SrSiP2 (space group C2/c) by r²SCAN (remark: has imaginary modes; without LO-TO splitting) -> top zone-centre optical mode 516 cm⁻¹
C3BrN (space group P2_1/m), P = 2 GPa by rVV10 (remark: without LO-TO splitting) -> top zone-centre optical mode 2235 cm⁻¹
Sr2Mg12Sn7 (space group P-3) by r²SCAN (remark: has imaginary modes; without LO-TO splitting) -> top zone-centre optical mode 269 cm⁻¹
Ge2P2Te5 (space group P-3m1), using the Ge2As2Te5 cell parameters by rVV10 (remark: without LO-TO splitting) -> top zone-centre optical mode 230 cm⁻¹
La4NiGa3 (space group Pmm2) by PET-OMat-S (machine-learned potential) (remark: without LO-TO splitting) -> top zone-centre optical mode 199 cm⁻¹
ScPt2Al (space group Fm-3m) by r²SCAN (remark: has imaginary modes; without LO-TO splitting) -> top zone-centre optical mode 281 cm⁻¹
Ca4P2HI (space group R-3m) by r²SCAN (remark: without LO-TO splitting) -> top zone-centre optical mode 701 cm⁻¹
La2Au3Si (space group Pmm2) by PET-OMAD-S (machine-learned potential) (remark: doubtful: it relaxed to a cell whose proportions differ from the given one's by over 8%; without LO-TO splitting) -> top zone-centre optical mode 293 cm⁻¹
NbPdS2 (space group P-6m2) by PET-OMat-S (machine-learned potential) (remark: without LO-TO splitting) -> top zone-centre optical mode 456 cm⁻¹
ScRuCo2C (space group P4/mmm) by HSE06 (remark: doubtful; without LO-TO splitting) -> top zone-centre optical mode 603 cm⁻¹
CaSnO3 (space group R-3c) by r²SCAN (remark: has imaginary modes; without LO-TO splitting) -> top zone-centre optical mode 758 cm⁻¹
alpha-GeTe, [0001]–[1-100] shear strain: +0.75% by optB88-vdW (remark: doubtful: the differences between the cells may be largely numerical noise or rounding; without LO-TO splitting) -> top zone-centre optical mode 148 cm⁻¹; vs experiment: unstrained GeTe (R3m): highest zone-centre phonon = 123 cm⁻¹ (Raman)